Measurements on Gd2MoO6 (C2/c) find a band gap of 3.28 eV (powder, absorption edge from reflection spectrum). At the HSE level, Gd2MoO6 (space group I41/acd) shows a calculated direct gap Eg^dir of 3.87 eV.

According to HSEsol, cubic antiperovskite SnSr3O (under biaxial strain of +2.4% in the (001) plane) has a strain energy of 11.55 meV atom⁻¹ and a mean in-plane stress σ∥ (positive = tensile) of 2.518 GPa.

According to r2SCAN+U and HSE06, VP2O7 (space group C2/c) has a static dielectric constant κ of 5.5.

When Na2S (Fm-3m) is measured, the C11 is 81.4 GPa (antifluorite) and the C12 is 33.4 GPa (antifluorite). According to r2SCAN+D4, cubic disodium sulfide has an orientation-averaged shear modulus G of 20.0 GPa, an isotropic modulus of elasticity E of 49.5 GPa, an effective isotropic Poisson ratio of 0.237, an elastic stiffness c11 of 58.6 GPa, an elastic stiffness c12 of 17.8 GPa and an elastic stiffness c13 of 17.8 GPa.

At the r2SCAN+rVV10 level, La4PSeS2 (space group P2/m) shows an ε2 at 3 eV excluding the intraband (Drude) term of 4.0 and an ε2 at 5 eV excluding the intraband (Drude) term of 5.3.

At the GGA-PBEsol level, Ga2HgTe2Se2 (space group P1) (remark: without LO-TO splitting) shows a maximum zone-center phonon frequency (no LO-TO splitting) of 239 cm⁻¹.

At the r²SCAN level, a neutral palladium vacancy in Pd2Mn (space group Pnma) (Pd-rich chemical potential, lattice site 4c, frac. coords. [0.1, 0.25, 0.76]) shows an unrelaxed defect formation energy of 1.70 eV and a change in net magnetisation of 0.2 μB.

According to HSE, Be3Mg3Se5Te (space group P3m1) has a volume per atom of 22.4 Å^3/atom.